At the r2SCANh level, rutile tin dioxide shows an E_form of -1.86 eV per atom. In the lab, it shows a formation enthalpy of -2.006 eV/atom (rutile).

According to r2SCAN+rVV10, tetragonal barium peroxide (space group I4/mmm) has a mean atomic volume of 16.4 Å^3/atom. In experiments on it, the volume is 16.52 Å³/atom (diffraction).

At the rVV10 level, tetraphosphorus nonasulfide (space group P2_1/c) (under uniaxial strain of -2% in the [100] direction) shows an energy difference ΔE with respect to the unstrained lattice of 0.483 meV atom⁻¹ and a σ (uniaxial, tension positive) of -0.322 GPa.

At the r²SCAN level, K4GeO3N2H4 (space group P2_1/c) shows an electron DOS effective mass of 0.48 m_e, a conduction-band effective DOS at 300 K of 8.3e+18 per cm³, a gap to the next-higher conduction band of 1.06 eV, a mh of 17 m_e, a hole density-of-states effective mass of 18 m_e and an effective density of states in the valence band at 300 K of 2e+21 per cm³.

At the r2SCAN+rVV10 level, silver gallium selenide (space group P-4m2) shows a single-axis rms displacement u_rms (Ag, 0 K) of 0.058 Å, a single-axis rms displacement u_rms (Ga, 0 K) of 0.046 Å and a single-axis rms displacement u_rms (Se, 0 K) of 0.046 Å.

At the mBEEF level, a (11-20)-oriented vanadium aluminum carbide surface (space group R3m) (film thickness 8.6 Å) shows a vacuum work function of 3.88 eV.

According to r2SCAN + SOC, Bi3LiS5 (space group C2/m) has an electronic band gap at the r2SCAN+SOC level of 0.81 eV.

According to HSE, La2Co2O5 (space group Pnma) has a theoretical VBM–CBM gap of 3.28 eV.

According to GGA-PBEsol, Ra2NaO6Br (space group Fm-3m) (-1% biaxial strain parallel to (001)) (remark: without LO-TO splitting) has an ω_max(Γ) of 633 cm⁻¹.

According to GGA-PBEsol, MoNiCo2O6 (space group R3) has a D_calc of 6.459 g/cm^3, a nearest-neighbor distance averaged over all atoms of 1.910 Å, a unit cell dimension a of 4.848 Å, a unit-cell edge length c of 13.96 Å and an average distance from the Co site to its 6 nearest neighbors of 1.973 Å.

At the r²SCAN level, Ba2Sc2B4O11 (space group C2/c) shows a Ba a-axis RMS displacement at 298 K of 0.095 Å, a root mean square displacement (RMSD) of Ba along the crystallographic b axis at 298 K of 0.099 Å, a r.m.s. amplitude of thermal vibration of Ba along the c-axis at T = 298 K of 0.101 Å, a Sc a-axis RMS displacement at 298 K of 0.074 Å, a root mean square displacement (RMSD) of Sc along the crystallographic b axis at 298 K of 0.082 Å and a r.m.s. amplitude of thermal vibration of Sc along the c-axis at T = 298 K of 0.077 Å.

According to PBE0, antifluorite diberyllium boride (space group Fm-3m) has an E_form of 0.11 eV per atom. Measurements on Be2B (Fm-3m) find a formation enthalpy of -16.7 kcal/mol (298 K).